Simulation summary

cubic Ba₂BiIrO₆ (No. 225) was studied in r2SCAN, where its ε″ (interband, 3 eV) equals 6.6 and its ε″ (interband, 5 eV) equals 4.0. Within r2SCAN+rVV10, WSi₂(001) (I4/mmm) on ZnSnSb₂(100) (I-42d) is found to have a shortest interatomic distance across the interface of 2.49 Å and an interface dipole potential of 0.162 eV. Electrons in La3SiN4F (Pnma) was studied in r2SCAN+SOC, where its 600 K Seebeck coefficient when doped to 1e+18 carriers per cubic centimeter equals -646 μV K⁻¹, its 600 K Seebeck coefficient when doped to 1e+19 carriers per cubic centimeter equals -448 μV K⁻¹, its 600 K Seebeck coefficient when doped to 1e+20 carriers per cubic centimeter equals -256 μV K⁻¹ and its 600 K Seebeck coefficient when doped to 1e+21 carriers per cubic centimeter equals -96 μV K⁻¹. a CaSb₂O₆(10-11) (P-31m)/KTbS₂(0001) (R-3m) heterostructure was studied in r2SCAN+rVV10 with HSE06 band edges (remark: 4f levels left out), where its valence band discontinuity ΔEv (positive if higher in CaSb₂O₆) equals -4.05 eV and its conduction band discontinuity ΔEc (positive if higher in CaSb₂O₆) equals -2.39 eV. Experiment gives Ba0.5Sr0.5TiO3 (alloy, Pm-3m) an optical gap of 3.05 eV (film, spin-coated at 5500 rpm on Si, annealed at 850 C, Tauc plot from reflectance). Experiment gives BaSrTi2O6 (alloy, Pm-3m) a smallest direct gap of 3.96 eV (film, optical transmittance). tetragonal BaSrTi₂O₆ (No. 123) was studied in HSE06, where its theoretical minimum direct band gap equals 3.52 eV, its theoretical band-gap energy (incl. SOC) equals 3.29 eV, its volumetric mass density equals 5.68 g/cc and its energy above the convex hull of competing phases equals 6 meV atom⁻¹. Within r2SCAN+U, InCrTaO6 (P42nm) is found to have a G-modulus of 77.0 GPa, a tensile modulus of 207 GPa, a Poisson's ratio of 0.34, a volumetric mass density of 7.25 g/cc, a bulk modulus of 216 GPa and a universal anisotropy index A^U of 2.1. Within r2SCAN, trigonal AgVTeO₆ (No. 163) is found to have a VB1–VB2 splitting of 0.22 eV. monoclinic Mn₂Ge₂O₇ (No. 12) was studied in r2SCAN+U shifted to the HSE06 gap, where its theoretical optical absorption onset relative to Eg equals 0.16 eV, its photon energy hν at the 10 per micron onset of direct absorption equals 2.04 eV and its theoretical maximum power conversion efficiency of a 0.5 μm thick solar cell from direct absorption equals 20.2 %. Within r2SCAN+U, Ca2CoZrO6 (P21/c) is found to have an elastic modulus c46 of 4.7 GPa. A Zr-for-Al substitution paired with a Ca-for-Al substitution (Zr_Al–Ca_Al) in wurtzite AlN (No. 186) was studied in r2SCAN, where its transition level ε(2+/1+) measured from the VBM equals -0.32 eV, its transition level ε(1+/0) measured from the VBM equals 0.21 eV and its transition level ε(0/1-) measured from the VBM equals 4.53 eV. Within r2SCAN+rVV10 shifted to the HSE06 gap, monoclinic Na₂CaUSe₄ (No. 10) is found to have a zero-frequency electronic refractive index of 2.22, an optical dielectric constant of 4.94, a refractive index at 589 nm of 2.34, a birefringence in the long-wavelength limit of 0.161, a birefringence Δn at 589 nm of 0.235 and a photon energy hν at the 1 per micron onset of direct absorption of 2.69 eV. trigonal W₂SSe₂Te (No. 156) was studied in r2SCAN, where its theoretical largest energy gap near the Fermi level equals 0.606 eV and its theoretical highest occupied to lowest unoccupied eigenvalue gap equals 0.606 eV. Within r2SCAN, triclinic AgPH₂Se₄ (No. 1) is found to have a hole eff. mass (5° from c) of 0.84 m_0, a hole mass mh at 6 degrees from [1−10] of 2.0 m_0 and a hole mass mh at 15 degrees from [111] of 8.6 m_0. Within r2SCAN, the (100) surface plane of orthorhombic Ti₃SnO₈ (No. 65) is found to have a surface formation energy of 0.70 J/m2. Ga substituting for Fe in cubic perovskite SrFeO3 (Pm-3m) (1 in 7) was studied in HSE06, where its substitutional energy equals -0.10 eV. Within r2SCAN+U, triclinic Ca₂FeTeO₆ (No. 2) is found to have an electron effective mass m* of 0.52 m_0. Within r2SCAN, AuIn2 (Fm-3m) is found to have a bulk modulus K of 68 GPa. Within r2SCAN, monoclinic La₃YN₄ (No. 13) is found to have a bulk modulus K of 134 GPa. Within r2SCAN+rVV10, ThNi₂(10-10) (P6/mmm) on HfC(100) (Fm-3m) is found to have an interface separation energy of 3.55 J/m2, a shortest interatomic distance across the interface of 1.86 Å and a Φ(ThNi₂) − Φ(HfC) of 0.13 eV. orthorhombic Ba₂CuNpS₅ (No. 36) was studied in HSE06, where its theoretical energy gap equals 0.62 eV. MnIn(BF4)2 (P-3m1) was studied in r2SCAN+U, where its volumetric mass density equals 2.97 g/cc. Within r2SCAN with HSE06 band edges, a Bi monovacancy (V_Bi) in cubic Bi₃Al₅O₁₂ (No. 230) (in the growth environment that most promotes this defect) (remark: further charges may be stable) is found to have a defect formation energy E^f for a mid-gap Fermi level of -0.09 eV. Within r2SCAN, double perovskite Cs₂NaScF₆ is found to have an electron density-of-states effective mass of 26 m_0, an effective density of states for electrons at room temperature of 3.3e+21 cm^-3, an energy separation between the two lowest conduction bands of 0.00 eV, a hole effective mass mp* of 11 m_0, a hole density-of-states effective mass of 37 m_0 and an effective density of states in the valence band at room temperature of 5.6e+21 cm^-3. Within r2SCAN with HSE06 band edges, Pb on Bi's site in Sr2Bi2O5 (P21/m) (site 2e at 0.62 0.25 0.04) (remark: further charges may be stable) is found to have an unpaired-spin count for q = 0 of 1 and an unpaired-spin count for q = -1 of 0.00.